Calculated properties

- omega-phase Ti, at 6 GPa: PBEsol entropy at 298.15 K 28.77 J/(mol K) [experiment: Ti (P63/mmc) at ambient pressure: standard entropy = 30.7 J/(mol K) (298.15 K, evaluated compilation)]
- rock-salt CsF [Fm-3m], at 1 GPa: PBE α_V/3 (300 K) 32.30 ×10⁻⁶ K⁻¹, overall Grueneisen parameter (T = 300 K) 1.699, heat capacity at 300 K under constant pressure 51.08 J/(mol K), entropy at 298.15 K 93.36 J/(mol K) [experiment: CsF (Fm-3m) at ambient pressure: heat capacity = 51.1 J/(mol K) (298 K), standard entropy = 92.8 J/(mol K) (298 K); CsF (NaCl structure, Fm-3m) at ambient pressure: Grüneisen parameter = 1.49 (298 K, thermal expansion data); CsF (NaCl type, Fm-3m) at ambient pressure: linear thermal expansion coefficient = 32 10⁻⁶/K]
- TiCuAl intermetallic [#156]: PET-OMAD-S (machine-learned potential) entropy at 298.15 K 92.61 J/(mol K)
- α-NaFeO2-type BiKS2: PET-OMAD-S (machine-learned potential) entropy at 298.15 K 153.00 J/(mol K)
- potassium tin fluoride (K2SnF6) [#159]: r2SCAN, harmonic r2SCAN ratio of the top to the bottom of the first phonon gap (1 if gapless) 1.07, zero-point energy (ZPE) calculated with r2SCAN 43.5 meV/atom, lattice vibrational entropy (r2SCAN, T = 298 K) 282.6 J/(mol K)
- LaAuAl [Imm2]: PET-MAD, by thermodynamic integration m.p. (universal ML force field) 1473 K, heat of fusion by a universal potential 71.7 kJ/mol, volume change on melting (universal potential) 3.3 %
- titanium iridium germanide (TiIrGe) [#62], element: Ge: a learned potential, harmonic, at constant volume, on a structure that the potential relaxed and DFT didn't lattice specific heat C_v at 298 K (harmonic phonons, ML potential) 69.6 J/(mol K)
- YBe2Al2 intermetallic [#139]: PBEsol, quasi-harmonic to first order, at constant pressure, with the electrons' part, if any constant-pressure heat capacity at 300 K calculated with PBEsol 104.5 J/(mol K)
- tantalum phosphide (TaP2) [#12]: PBEsol lowest Γ-point phonon frequency excluding acoustic modes (imaginary reported as negative) 139.8 cm^-1, α_V/3 (300 K) 5.044 ×10⁻⁶ K⁻¹, overall Grueneisen parameter (T = 300 K) 1.155, heat capacity at 300 K under constant pressure 64.80 J/(mol K), entropy at 298.15 K 67.92 J/(mol K)
- CsCl-type TlTm: PBEsol, quasi-harmonic to first order, at constant pressure constant-pressure heat capacity at 300 K calculated with PBEsol 52.0 J/(mol K)
- CaCu intermetallic [#221]: a learned potential, harmonic, on a structure that the potential relaxed and DFT didn't edge ratio ν_high/ν_low of the lowest-lying vibrational band gap predicted by an ML potential (1 for a gapless spectrum) 1, zero-point vibrational energy (ZPVE) from a machine-learning interatomic potential 22.7 meV/atom, harmonic lattice entropy at 298 K from ML force field phonons 82.6 J/(mol K)
- lithium fluoride (LiF): PBEsol α_V/3 (300 K) 30.96 ×10⁻⁶ K⁻¹, overall Grueneisen parameter (T = 300 K) 1.658, heat capacity at 300 K under constant pressure 42.14 J/(mol K), entropy at 298.15 K 34.98 J/(mol K) [experiment: linear thermal expansion coefficient = 34 10⁻⁶/K (NaCl type), Grüneisen parameter = 1.64 (NaCl structure, 298 K, thermal expansion data), heat capacity = 41.6 J/(mol K) (298.15 K, evaluated compilation), standard entropy = 8.523 cal/(mol K) (rock-salt)]
- Hf2In5 intermetallic [#127]: a learned potential, harmonic, on a structure that the potential relaxed and DFT didn't edge ratio ν_high/ν_low of the lowest-lying vibrational band gap predicted by an ML potential (1 for a gapless spectrum) 1, zero-point vibrational energy (ZPVE) from a machine-learning interatomic potential 20.7 meV/atom, harmonic lattice entropy at 298 K from ML force field phonons 296.1 J/(mol K)
- magnesium iridium germanide (Mg2Ir3Ge) [#194]: a learned potential, harmonic, on a structure that the potential relaxed and DFT didn't edge ratio ν_high/ν_low of the lowest-lying vibrational band gap predicted by an ML potential (1 for a gapless spectrum) 1.16, zero-point vibrational energy (ZPVE) from a machine-learning interatomic potential 28.4 meV/atom, harmonic lattice entropy at 298 K from ML force field phonons 226.2 J/(mol K)
- LuAsO4 [#141]: PET-OMAD-S (machine-learned potential) lowest Γ-point phonon frequency excluding acoustic modes (imaginary reported as negative) 96.06 cm^-1, α_V/3 (300 K) -1.243 ×10⁻⁶ K⁻¹, overall Grueneisen parameter (T = 300 K) -0.176, heat capacity at 300 K under constant pressure 114.90 J/(mol K), entropy at 298.15 K 133.02 J/(mol K)
- barium magnesium silicide (BaMgSi) [#62]: r2SCAN, harmonic, at constant volume molar heat capacity at constant volume at 298 K (harmonic, r²SCAN) 70.5 J/(mol K)